When an atomically thin sheet of ScSb3SeTe5 in No. 8 (2 layers) is calculated with PBE+D3(BJ), the cleavage energy is 0.48 J/m².
We ran PET-MAD on LaAgC2O6 in No. 146 and found that its rise of pressure for each kelvin at fixed volume and 300 K by a learned potential is 3.21 MPa/K.
We ran PBE0 on Cu2BaSe2 in No. 139 and found that its computed band gap is 1.91 eV. In experiments on Cu2BaSe2 (Pnma), the band gap is 1.8 eV (powder, 295 K, diffuse reflectance).
We ran spin-polarised PBE on the Σ5(210) symmetric tilt grain boundary of Fe with segregated P and Zr and found that its boundary energy is -0.262 J/m², its segregation energy is -1.08 eV per solute, its segregation energy of the least bound solute is -0.885 eV and its boundary expansion is 1.59 Å.
When SnCo2Lu in No. 225 is calculated with DFT-r2SCAN, the net magnetic moment is 0.00 μB per atom.
We ran DFT-r2SCAN on CrVO(PO4) in C2/c and found that its density is 4.06 g/cm³, its energy above competing phases is 11 meV/atom and its cohesive energy is 5.67 eV/atom.
When Fe2Ge3As3 in No. 5 is calculated with DFT-r2SCAN, the density is 5.48 g/cm³, the energy above competing phases is 198 meV/atom and the cohesive energy is 3.58 eV/atom.
When LaCu3Fe4O12 in Im-3 (double counting: following, kelvin: 600) is calculated with PBEsol+DMFT at 600 K, the magnetic ions' share of the states at the poorer edge of the gap by DMFT, taken as 0 if there is no gap or a wide band sets it is 0.0 %.